First-principles data

a learned potential, harmonic, on a structure that the potential relaxed and DFT didn't predicts that zincblende aluminum nitride (AlN) has a ratio of the lowest phonon gap's upper edge to its lower (1 if there is no gap) by a learned potential of 1.09, a zero-point energy by a learned potential of 99.8 meV per atom and a vibrational entropy at 298 K by a learned potential of 19.4 J/(mol K). Experiment gives AlN (P63mc) a standard entropy of 20.2 J/(mol K) (298.15 K, evaluated compilation).

PBEsol+DMFT predicts that FeCu2Al4 [I4/mmm] has an electronic heat capacity coefficient γ of 11.256 mJ/(mol K²).

PBEsol+DMFT gives NiAuIn [Imma] an electronic heat capacity coefficient γ of 3.915 mJ/(mol K²).

r2SCAN+rVV10 predicts that CsOsH2Br8 [P-1] has an isochoric heat capacity (50 K) of 143 J/(mol K), an isochoric heat capacity (100 K) of 206 J/(mol K), an isochoric heat capacity (200 K) of 248 J/(mol K), an isochoric heat capacity (298 K) of 264 J/(mol K), an isochoric heat capacity (600 K) of 281 J/(mol K) and an isochoric heat capacity (1000 K) of 289 J/(mol K).

DFT-r2SCAN predicts that LaMgPt [Pnma] has an energy above hull of 0.0 meV/atom, a cohesive energy of 4.73 eV/atom, a states at Fermi level of 0.64 per eV per atom, an unenhanced Sommerfeld coefficient of 4.53 mJ/(mol K²), a density of 8.48 g/cm³ and a formation energy with spin-orbit coupling of -0.939 eV/atom.

PBEsol+DMFT gives TaMn2B [Cmcm] an electronic heat capacity coefficient γ of 7.476 mJ/(mol K²).

DFT-r2SCAN gives Fe2ZrAl [Fm-3m] an energy above hull of 170 meV/atom, a cohesive energy of 4.80 eV/atom, a states at Fermi level of 0.98 per eV per atom, an unenhanced Sommerfeld coefficient of 9.24 mJ/(mol K²) and a density of 6.46 g/cm³.

DFT-r2SCAN predicts that Ti5FeRh4 [P4/mmm] has an energy above hull of 17 meV/atom, a cohesive energy of 5.68 eV/atom, a states at Fermi level of 0.71 per eV per atom, an unenhanced Sommerfeld coefficient of 16.7 mJ/(mol K²) and a density of 8.11 g/cm³.

DFT-r2SCAN gives Pt3In2:Au,Zn (4 Au_Pt per 12 Pt sites, 3 Zn_In per 8 In sites) a volume change on forming from the elements of 1.50 %, a heat of formation of -0.451 eV/atom and an energy above competing phases of 0.035 eV/atom.

PBEsol+DMFT predicts that HfRuSb [F-43m] has an electronic heat capacity coefficient γ of 8.556 mJ/(mol K²).

DFT-r2SCAN gives Cd4Be3Si3O12Te [P-43n] a vibrational entropy (50 K) of 44 J/(mol K), a vibrational entropy (100 K) of 129 J/(mol K), a vibrational entropy (200 K) of 290 J/(mol K), a vibrational entropy (298 K) of 426 J/(mol K), a vibrational entropy (600 K) of 741 J/(mol K) and a vibrational entropy (1000 K) of 1010 J/(mol K).

r2SCAN, harmonic predicts that Sr2La2O5 [C2/c] has a ratio of the lowest phonon gap's upper edge to its lower (1 if there is no gap) by r2SCAN of 1, a zero-point energy by r2SCAN of 43.2 meV per atom and a vibrational entropy at 298 K by r2SCAN of 250.2 J/(mol K).